First-principles data

Compound	Space group	Case	Functional	Bulk modulus K [GPa]	experiment
Ca2Au2AsBi	P3m1	-	GGA-PBEsol	64	-
CdZr3S	Cmcm	-	r²SCAN	114	-
Ca2PdIrIn	Pmmm	1 + 1 superlattice	PET-OMAD-S (machine-learned potential)	76	-
Ba2Pd4AlSn intermetallic	P-3m1	-	r²SCAN	59	-
Ta3Si5Ge	C2	-	PET-OMat-S (machine-learned potential)	175	-
C17H17NO4Zn	C2	-	r²SCAN+rVV10	12	-
La7PdPt4	Cm	-	r²SCAN	56	-
InAl4As4Sb	I-4m2	at the lattice parameters of GaAl4As4Sb	r²SCAN	81	-
Ba2TiOF6	Cc	-	r²SCAN	62	-
La6SnP2Te3	C2/m	-	r²SCAN+rVV10	62	-
Hf3S3Se2Te	P3m1	-	rVV10	36	-
thallium cobalt chloride (TlCoCl3)	Pbca	-	r²SCAN+U	22	-
TlH2PO4	P2_1/c	-	r²SCAN	28	-
CoMnSc2O6	P31m	-	r²SCAN+U	187	-
Co3CuAl2 intermetallic	P4mm	-	GGA-PBEsol	183	-
ZrTiN2	P-6m2	-	GGA-PBEsol	272	-
CuAl3As2Se2	P-4m2	-	r²SCAN	74	-
hafnium zirconium nitride (Hf5Zr2N2)	C2/m	-	r²SCAN	142	-
Rb2HgGeTe4	I-42m	-	r²SCAN+rVV10	21	-
Ag4Cl3Br	I-42m	-	GFN1-xTB (tight binding)	40	-
In3AlAs4	P-43m	-	r²SCAN+rVV10	64	-
palladium gallium fluoride (PdGaF6)	P-1	-	r²SCAN	45	-
calcium manganese platinum germanide (CaMnPtGe2)	I-4m2	-	r²SCAN	94	-
TiAl3-type Pd3In	I4/mmm	-	r²SCAN	161	-
BaScSn	P4/nmm	-	r²SCAN+rVV10	34	-
NbSe3	P21/m	-	revTPSS, Reuss's bound, as under hydrostatic pressure	19	-
MgZrIrAl intermetallic	F-43m	-	PET-OMat-S (machine-learned potential)	139	-
manganese boride (MnB4)	Pnnm	-	r²SCAN	280	MnB4 (monoclinic, Peierls-distorted, P21/c): bulk modulus = 254 GPa (synchrotron powder X-ray diffraction in diamond anvil cell)
hafnium molybdenum boride (Hf3MoB4)	Pm	-	r²SCAN	226	-
Mg4MnAu5 intermetallic	P4/mmm	-	r²SCAN	97	-
BaCuAg intermetallic	P-6m2	-	r²SCAN	40	-
TmCoSn intermetallic	Pnma	-	r²SCAN	80	-